[r²SCAN+rVV10] Ba2Br3CdI3 [P31m, No. 157]: energy above competing phases = 139 meV/atom
[DFT (r2SCAN)] α-germanium telluride, -0.8% biaxial strain in the (0001) plane: calculated band gap = 0.52 eV [expt.: unstrained GeTe (R3m): optical gap = 0.8 eV (crystalline, approximate absorption edge, probably Burstein-shifted above the true gap)]
[r²SCAN+rVV10] Hg2UO4 [P2/m]: density = 9.82 g/cm³, energy above competing phases = -10 meV/atom, cohesive energy = 4.69 eV/atom
[DFT-PBEsol] antifluorite Li2Te [Fm-3m], at 4.5 GPa: shear modulus (Hill average) = 21.24 GPa, Young's modulus (Hill average) = 54.87 GPa, elastic constant C11 = 65.55 GPa, elastic constant C12 = 33.05 GPa, elastic constant C44 = 25.42 GPa
[hybrid DFT (HSE06)] AgRbSe4 [P2_12_12_1, No. 19]: calculated band gap = 1.95 eV [expt.: band gap = 1.58 eV (optical diffuse reflectance)]
[DFT (r2SCAN)] Ba3LaRu2O9 [P63/mmc]: calculated band gap = 0.76 eV
[r²SCANh] Ca3Co5O10 [P-1, No. 2]: band gap by r2SCANh = 2.39 eV
[r²SCAN+rVV10] PtBrF [P3m1]: net moment = 0.00 μB per atom